Computed values

Y5Ge3 in P63/mcm, neutral Y vacancy, site 4d at 1/3 2/3 0, Y-rich / DFT-r2SCAN / formation energy 2.0 eV
MoPt6In in P4/mmm / DFT-r2SCAN / resistivity–mean free path product along the worst axis 28.1 ×10⁻¹⁶ Ω m² / charge-current spin polarization Pj 54 %
monoclinic La₂Ir₃Al₉ in C2/c / DFT-r2SCAN / heat of formation -0.9 eV per atom
tetragonal Fe₁₃Rh₃(212) surface in P4/mmm / DFT-r2SCAN / γ_surf 2.6 J/m2
orthorhombic CuAuSn₂Se₄ in Fmm2 / r2SCAN+rVV10 / EFG tensor eigenvalue Vzz for Cu -1.11 ×10²¹ V/m² / size of the Cu NMR quadrupolar coupling CQ 5.92 MHz / highest pure quadrupole resonance frequency of copper 3.14 MHz / EFG tensor eigenvalue Vzz for Sn -4.54 ×10²¹ V/m² / tin electric field gradient (EFG) asymmetry parameter 0.23
CuIn2AsS2 in I-4m2 / DFT-HSE06 / theoretical electronic band gap 0.6 eV
chalcopyrite cadmium germanium diphosphide in I-42d, substitutional Er on the Cd site / r2SCAN with HSE06 band edges (remark: 4f levels left out) / (0/+) charge transition level above the VBM 1.62 eV / (0/+) charge transition level below the CBM 0.05 eV
AgSe2O5 in C2/c, -4.5% biaxial strain in the (001) plane, other dimensions held / optPBE-vdW / strain energy 16.16 meV per atom / average in-plane normal stress (+ tensile, − compressive) -3.845 GPa
monoclinic WMoS₄ in Pm / vdW-DF3-opt2 / sliding barrier ΔE_slide 2.06 meV Å⁻²
trigonal Ti₃VAl₂C₂ in P-3m1, substitutional P on the C site (site 3 of 3), 25% P / DFT-HSE06 / electronic DOS in a window of about ±0.4 eV centered on the Fermi energy 0.349 states/eV per atom
orthorhombic RbLiBr₂ in Cmcm / r2SCAN and r2SCAN+rVV10 (remark: has imaginary modes) / electronic contribution to the dielectric constant 2.64 / RI 1.62 / birefringence magnitude 0.002 / optical reflectivity at photon energies below Eg 0.057 / electronic polarisability 10.3 Å³ per formula unit / highest infrared-active longitudinal optical mode frequency 372 cm⁻¹
orthorhombic Ba₃NbF₁₀ in Cmcm / r2SCAN and HSE06 / electronic contribution to the dielectric constant 2.43 / ε_ion 7.14 / RI 1.56 / birefringence magnitude 0.024 / optical reflectivity at photon energies below Eg 0.048 / electronic polarisability 16.9 Å³ per formula unit
Ba2MnTeO6 in P4/mmm, P4/mmm order with 67% unlike pairs / DFT-PBEsol / total magnetic moment per atom 0.3 μB/atom
Na2CdPuS4 in P2/m / DFT-r2SCAN / V/N 22 Å3/atom
AlB2P2Sb in P3m1 / DFT-PBEsol / lowest zone-center optical phonon frequency (negative if imaginary) 92.52 cm⁻¹
PbAlSbO6 in P-31c / DFT-r2SCAN / heat of formation -1.8 eV per atom
CaTiSiO₅(100)/cubic GeTe(111) junction / r2SCAN+rVV10 / ideal work of separation 0.50 J/m2 / shortest nearest-neighbor distance across the interface 1.95 Å / interfacial dipole -0.35 eV
BaH2Br4 in Fdd2 / r2SCAN+rVV10 / E_above_hull 58 meV per atom / E_coh per atom 3.02 eV per atom / ρ_calc 4.04 g/cm3
tetragonal CaY₂Ag₃ in P4/mmm / DFT-r2SCAN / resistivity–mean free path product along the worst axis 17.4 ×10⁻¹⁶ Ω m²
tetragonal MgLa₂N₂ in I4/mmm, substitutional Mn on the Mg site, 1 in 5 / DFT-HSE06 / ΔE_sub -0.2 eV
β-AgI in P63mc / r2SCAN+rVV10 and r2SCAN / elastic constant C11 37.0 GPa / elastic constant C12 30.1 GPa / elastic constant C13 28.3 GPa / elastic constant C33 42.7 GPa / elastic constant C44 3.3 GPa [measured: C11 29.3 GPa (wurtzite, 298 K), C12 21.3 GPa (β, single crystal, 298 K, constant electric field), C13 19.6 GPa (β, single crystal, 298 K, constant electric field), C33 35.4 GPa (β, single crystal, 298 K, constant electric field), C44 3.73 GPa (295 K)]
T-phase Mg₃Mn₂Al₁₈ / DFT-r2SCAN / average spin moment per Mn atom including induced moments 1.79 μ_B
orthorhombic PdAg₂Se in Cmcm, -1.5% biaxial strain in the (001) plane / DFT-PBEsol / V/N 17 Å3/atom
tetragonal MgCdZn₂Te₄ in I-42m / DFT-r2SCAN / refractive index for light polarized perpendicular to the c axis 2.630 / n (E ∥ c) 2.624